PbCdO3 [R-3, rhombohedral] (on the lattice of CdSnO3) was studied in DFT-r2SCAN (remark: doubtful), where its average high-frequency dielectric constant equals 5.512 and its long-wavelength index of refraction (isotropic average) equals 2.348.
Within DFT-r2SCAN, Sn3Zr5 [P63/mcm, hexagonal] is found to have a ΔHf of -0.6 eV/atom. Experimentally, Sn3Zr5 (P63/mcm) has a formation enthalpy of -569.6 kJ/mol (direct synthesis calorimetry).
Within DFT-HSE06, diaboleite (Pb2CuO4H4Cl2) is found to have a max abs(m) in Cu atomic spheres of 0.76 μB.
Within r²SCAN with HSE06 band edges, P substituting for S in arsenopyrite-type RuSbS is found to have a number of unpaired electrons (q = 0) of 1 and a number of unpaired electrons (q = -1) of 0.00.
SrAu11Sn [C2/m] was studied in DFT-r2SCAN, where its density of states at the Fermi level equals 0.27 per eV per atom.
lithium nitridotungstate [P42/nmc, tetragonal] (at 600 K) was studied in DFT-r2SCAN, where its frequency below which phonons contribute 50% of κL in 100 nm grains equals 89 cm^-1 and its frequency below which phonons contribute 90% of κL in 100 nm grains equals 392 cm^-1.
ZnCuNi [C2/c, monoclinic] was studied in DFT-r2SCAN, where its atomic volume equals 12 Å³/atom.
Within DFT-r2SCAN, AlYLaSi [Amm2, orthorhombic] is found to have an average Bader charge of La of 1.15 e, an average Bader charge of Y of 1.53 e, an average Bader charge of Al of -0.31 e and an average Bader charge of Si of -2.36 e.